Simulation summary

Ni3CrSe2S2 (space group Cmm2) by SevenNet-l3i5 (machine-learned potential) -> average volume per atom 17.8 Å3/atom
Ag3Gd2CsSe5 (space group Cmcm) by r2SCAN+rVV10 -> average volume per atom 26.3 Å3/atom [experiment: volume = 26.35 Å³/atom (diffraction)]
VNi6Pt2 (space group C2/m) by r²SCAN -> average volume per atom 11.9 Å3/atom
Si5Ge6C (space group P3m1), +1.5% strain applied along the [0001] axis by GFN1-xTB (tight binding) -> average volume per atom 21.6 Å3/atom
Ti4In3 (space group P63/m) by r²SCAN -> average volume per atom 19.2 Å3/atom
Ta2RhPt (space group Cmmm) by r²SCAN -> average volume per atom 15.8 Å3/atom
Rb5Cs2O2Br3 (space group I4/mmm) by r2SCAN+rVV10 -> average volume per atom 35.0 Å3/atom
Li2Ba6Pb3(P4O13)2(P2O7)2 (space group P-1) by r²SCAN -> average volume per atom 14.4 Å3/atom [experiment: volume = 14.18 Å³/atom (293 K, diffraction)]
Cu3Mo (space group Pmmn) by PBEsol -> average volume per atom 12.4 Å3/atom
TiZrSe2S2 (space group Cm), 1/1 superlattice by r2SCAN+D3(BJ) -> average volume per atom 22.3 Å3/atom
RhLiO2 (space group I41/amd) by r²SCAN -> average volume per atom 9.5 Å3/atom
NbMnCs2Se4 (space group Fddd) by r2SCAN+rVV10 -> average volume per atom 34.0 Å3/atom